DFT results

[r²SCAN] Sr2ZnO3 (No. 15): slope of the VB edge energy vs. temperature at T = 300 K in a fixed cell = 0.37 meV/K, fixed-lattice zero-point renormalisation of the valence band edge = 268 meV, valence band edge shift at 300 K (fixed lattice) = 323 meV
[HSE] Zn2(O2)F4 (C2/m): magnitude of the largest O magnetic moment within atomic spheres = 0.56 μB
[r²SCAN] SrPtSi (No. 198): root-mean-square Fermi speed ⟨v_F²⟩^(1/2) = 6.25 10⁵ m/s, plasma frequency along the a axis = 2.78 eV, plasma frequency for light polarized along b = 2.78 eV, intraband plasma frequency for c-axis polarisation = 2.78 eV
[r²SCAN] Sc6ZrIn3 (P21/m): 5p orbital population per In atom (occupied states) = 2.6, DOS-weighted average of E − EF over occupied In 5p states = -2.13 eV
[HSE] NaPu3Cl8 (R-3m): calculated single-spin-channel band gap = 6.26 eV
[r²SCAN] La2Pd5Si3 (Cmc21): avg. Bader charge (La) = 1.62 e, avg. Bader charge (Pd) = -0.81 e, avg. Bader charge (Si) = 0.27 e
[r²SCAN] Sr2AlSi3 (No. 44): elastic stiffness constant C11 = 59.3 GPa, elastic stiffness constant C12 = 41.8 GPa, elastic stiffness constant C13 = 31.9 GPa, elastic stiffness constant C22 = 105 GPa, elastic stiffness constant C23 = 29.4 GPa, elastic stiffness constant C33 = 159 GPa
[r²SCAN] NaTmS2 (No. 166): per-axis rms displacement of Na atoms from equilibrium at 0 K = 0.071 Å, per-axis rms displacement of Tm atoms from equilibrium at 0 K = 0.034 Å, per-axis rms displacement of S atoms from equilibrium at 0 K = 0.050 Å
[r²SCAN] LaScSn (No. 139): magnitude of the La spin magnetic moment with spin-orbit coupling = 0.25 μB, magnitude of the Sc spin magnetic moment with spin-orbit coupling = 0.27 μB, total spin moment M_spin with spin–orbit coupling (SOC) = 1.01 μB per formula unit
[GGA-PBEsol] ScAuCu (No. 123): average volume per atom = 16.2 Å^3/atom
[r²SCAN] KPrCd2S4 (No. 164): formation energy from the elements = -1.44 eV atom⁻¹
[HSE06 with spin–orbit coupling] Ge2ON2 (No. 36), electrons: thermopower at 900 K for a doping level of 1e+18 cm⁻³ = -494 μV K⁻¹, thermopower at 900 K for a doping level of 1e+19 cm⁻³ = -299 μV K⁻¹, thermopower at 900 K for a doping level of 1e+20 cm⁻³ = -126 μV K⁻¹
[r²SCAN] cubic perovskite LaGaO3: me* = 0.66 mₑ
[r²SCAN] La2PdPt3Sb4 (No. 115): ρ_calc = 10.5 g cm⁻³
[r²SCAN] MgPtSc2O6 (R-3), at 300 K: a-axis lattice thermal conductivity = 12 W/m·K, lattice thermal conductivity κl in the b direction = 12 W/m·K, phonon thermal conductivity parallel to c = 14 W/m·K
[HSE] B2 VRu: average volume per atom = 13.1 Å^3/atom; vs lab value: volume = 13.37 Å³/atom (diffraction)
[r²SCAN] ErBiGeO5 (No. 61): formation energy from the elements = -2.42 eV atom⁻¹
[r2SCAN+rVV10] P63/mmc WSe2(0001) on Pnnm RuSb2(010): work of separation (WoS) = 0.332 J/m², shortest interatomic distance across the interface = 3.45 Å, dipole-induced potential shift at the interface = -0.0587 eV
[r²SCAN] CsRb2AgF6 (No. 14): atomisation energy per atom = 3.34 eV atom⁻¹, ρ_calc = 4.20 g cm⁻³
[PET-OMat-S (machine-learned potential)] TiTaNbC3 (P4mm): formation energy from the elements = -0.70 eV atom⁻¹
[HSE] Mg2Zn2SSe2Te (No. 38): calculated band-gap energy = 1.94 eV
[GGA-PBEsol] Fe4PtNi (No. 65), (001) in-plane biaxial strain of +0.8%: largest Ni–ligand distance in the first coordination shell = 2.606 Å, lattice strain perpendicular to the (001) planes = -1.281 %
[HSE] amorphous La2Si2O7, interstitial F, mean over sites (remark: this method failed its lab check; a learned potential made the glass; the carrier often lies away from the defect): trap level Et − Ev (0/-1) = 1.04 eV, trap depth Ec − Et (0/-1) = 4.79 eV
[r2SCAN with HSE06 band edges] KNb3O8 (No. 63), V(K) defect (remark: further charges may be stable): zero-phonon line for electron capture in charge state 0 = 3.19 eV, Franck–Condon relaxation energy on electron trapping by the 0 charge state = 1.19 eV, mean phonon energy ħω for electron capture at q = 0 = 59 meV, lower bound on the electron–phonon coupling strength (Huang–Rhys S) for electron capture at defect charge 0 = 20.3, classical activation energy for non-radiative electron capture by a centre of charge 0 = 0.84 eV, PL peak position for radiative electron capture by the 0 charge state = 2.00 eV
[SCAN+rVV10] ZrW2C2 (No. 71) (remark: doubtful: it includes the strain energy of another functional's geometry): formation energy from the elements = -0.27 eV atom⁻¹
[r2SCAN+U] monoclinic Mo8O23 (No. 13): elastic stiffness constant C46 = -0.3 GPa
[r2SCAN and r2SCAN+rVV10] paralaurionite (Pb(OH)Cl): highest polar LO phonon frequency = 3726 cm⁻¹
[DFT-LDA] Rb6OSe2 (No. 164) (remark: doubtful: it includes the strain energy of another functional's geometry): formation energy from the elements = -1.11 eV atom⁻¹
[r2SCAN+rVV10] C8H12Cl6N6O2Sn (No. 2): E_above_hull = 92 meV atom⁻¹, atomisation energy per atom = 4.42 eV atom⁻¹, ρ_calc = 2.18 g cm⁻³, SOC-corrected formation energy = -0.551 eV atom⁻¹
[r²SCAN] ZnGeAsP (Cc), at 300 K: upper cut-off frequency enclosing 50% of the integrated spectral thermal conductivity κ(ω) = 51 cm⁻¹, upper cut-off frequency enclosing 90% of the integrated spectral thermal conductivity κ(ω) = 106 cm⁻¹
[r2SCAN+rVV10] C7H8N2O3S (No. 2): electron DOS effective mass = 9.3 mₑ, conduction band effective density of states Nc at 300 K = 7.1e+20 cm^-3, gap to the next-higher conduction band = 0.01 eV, mh = 10 mₑ, m*_DOS,h = 7.9 mₑ, effective DOS Nv (T = 300 K) = 5.5e+20 cm^-3
[r²SCAN] Mg2Cd3S5 (Imm2): unit-cell edge length a = 4.095 Å, unit cell dimension b = 20.48 Å, lattice parameter c = 5.785 Å, ρ_calc = 3.739 g cm⁻³, mean nearest-neighbour distance = 2.486 Å, distance from cadmium to the closest atom in its first coordination shell = 2.537 Å